Calculated properties

- Ag₂SrGeSeS₃ in P1, CB electrons: r²SCAN with spin–orbit coupling (remark: The undoped crystal's own electrons and holes change the coefficient by 10 μV/K or more up to 10¹⁸ per cm³ at 900 K, and the second set's often at heavier doping and lower temperature too. Those values hang on the gap, and on giving electrons and holes the same relaxation time. r2SCAN usually makes a gap too narrow. HSE06 gives these bands a gap of 1.25 eV) thermopower S with 1e+18 carriers/cm³ at 300 K -331 μV/K, thermopower S with 1e+19 carriers/cm³ at 300 K -156 μV/K, thermopower S with 1e+20 carriers/cm³ at 300 K -70 μV/K
- D022 Ga₃Hf: PBEsol with spin–orbit coupling superconducting transition temperature for μ* = 0.10 0.00 K, superconducting transition temperature for μ* = 0.16 0.00 K
- IrP₃O₉(010) slab in P1̄, top layer a half-occupied layer of O, then a half-occupied layer of Ir, a half-occupied layer of O and O: DFT (r2SCAN) electron work function 7.91 eV
- orthorhombic ruthenium diantimonide (110)/cubic aluminum antimonide (110): r²SCAN+rVV10 with HSE06 band edges ΔEv (RuSb₂ relative to AlSb) -0.0827 eV, ΔEc (RuSb₂ relative to AlSb) -1.12 eV
- fluorite-type Sn₂Pt, +1.2% biaxial strain in the (110) plane: optB88-vdW lowest zone-center optical phonon frequency (negative if imaginary) 103.8 1/cm
- IrAuF₆ in P1̄: DFT (r2SCAN) G 10.7 GPa, elastic modulus 28.6 GPa, Poisson's coefficient ν 0.34, volumetric mass density 7.34 g/cc, incompressibility K 25.9 GPa, universal anisotropy 5.7
- GaAgCu₄ in Cmmm: DFT (PBEsol) heat of formation 0.00 eV per atom
- SrAu3 in Pnma: DFT (r2SCAN) worst-axis resistivity scaling figure of merit ρ0 × λ 30.8 ×10⁻¹⁶ Ω m²
- Nb2Cr2C3 in C2/m: DFT (r2SCAN) (remark: metallic, and in good metals electrons carry most of the heat) ratio of bulk modulus to shear modulus 1.50, longitudinal wave velocity 7.88 km s⁻¹, transverse acoustic velocity 4.68 km s⁻¹, Debye velocity 5.18 km s⁻¹, TD 691 K, amorphous limit of the lattice thermal conductivity 1.9 W/mK
- In₃Au₂AgY₂Ba in Amm2: DFT (r2SCAN) zz component of the Ba electric-field-gradient tensor in its principal axis system -7.29 ×10²¹ V/m², asymmetry parameter of the electric field gradient at Ba 0.74, absolute value of eQV_zz/h at the barium nucleus 41.6 MHz, highest NQR transition frequency for Ba 22.6 MHz, zz component of the Y electric-field-gradient tensor in its principal axis system 2.81 ×10²¹ V/m², asymmetry parameter of the electric field gradient at Y 0.29
- NiSr₂TeO₆ in I4/m: r²SCAN+U (remark: without LO-TO splitting) highest optical phonon frequency at Γ 745 1/cm; vs expt.: NiSr2TeO6 (C2/m): highest zone-centre phonon = 762 cm⁻¹ (powder, Raman)
- hexagonal Pm(0001)/cubic lithium oxide (111) junction: r²SCAN+rVV10 minimum distance across the interface d_min 2.38 Å, interface dipole Δ 2.74 eV
- cubic perovskite CsCdF3 in Pm-3m: DFT (r2SCAN) V/N 17.9 Å3/atom
- zinc-blende ZnTe, vacancy–P defect pair (Va_Zn–P_Te): hybrid DFT (HSE06) (remark: P_Te–v_Zn can rearrange into a lower defect) (−/2−) CTL above the VBM 0.65 eV, (−/2−) CTL below the CBM 1.59 eV, (2−/3−) CTL above the VBM 1.66 eV, (2−/3−) CTL below the CBM 0.57 eV
- MgGa2GeN4 in I-42m: evGW0 from r²SCAN minimum direct band gap (evGW0) 3.96 eV
- Au₄Ag₅Pd in P4/mmm: DFT (r2SCAN) (remark: metallic, and in good metals electrons carry most of the heat) ratio of bulk modulus to shear modulus 4.31, longitudinal wave velocity 3.50 km s⁻¹, transverse acoustic velocity 1.47 km s⁻¹, Debye velocity 1.67 km s⁻¹, TD 193 K, amorphous limit of the lattice thermal conductivity 0.54 W/mK